At the HSE06+D3 level, Zr2SOH2Br2 (Pm) shows a computed direct gap E_g,dir of 3.615 eV and a median optical transition energy of 7.090 eV.
According to HSE06+D3, Pt3NiS8 (R-3m) (+0.8% biaxial strain in the (10-10) plane) has a computed direct gap E_g,dir of 1.166 eV, an E_strained − E_unstrained of 0.692 meV/atom and a mean in-plane stress σ_∥ (positive = tensile) of 0.830 GPa.
At the HSE level, Ga2B4As3Sb3 (P3m1) shows a computed direct gap E_g,dir of 0.839 eV.
According to LDA (VWN), KMg4SbBi2 (P4/mmm) (ε = +2.4% along [001], all other strain components zero) has a computed direct gap E_g,dir of 0.704 eV.
At the r2SCANh level, SrO2 (I4/mmm) (-1% strain applied along the [100] axis) shows a computed direct gap E_g,dir of 4.308 eV.
At the B1WC level, Cs3SbO4 (Imm2) (cell parameters taken from Cs3BiO4) shows a computed direct gap E_g,dir of 4.172 eV.
At the HSE level, Al3PAsSb (C222) (-3% strain applied along the [010] axis) shows a computed direct gap E_g,dir of 1.834 eV.
Experiment gives AlN (F-43m) a smallest direct gap of 5.93 eV (film, spectroscopic ellipsometry). According to N12, rock-salt AlN (biaxially strained by -1.5% in the (111) plane) has a computed direct gap E_g,dir of 6.309 eV.
According to evGW@r2SCAN, Ba4BiI5 (Immm) (sheared by +3.38% between the [010] and [001] axes) has a computed direct gap E_g,dir of 2.786 eV.
At the GAM level, RhAsSe (P213) shows a computed direct gap E_g,dir of 1.177 eV.
According to GGA-PBEsol, La2AlInO6 (P21/c) has a computed direct gap E_g,dir of 4.224 eV.
At the r²SCAN level, Ba2CdS3 (Pnma) shows a computed direct gap E_g,dir of 2.501 eV.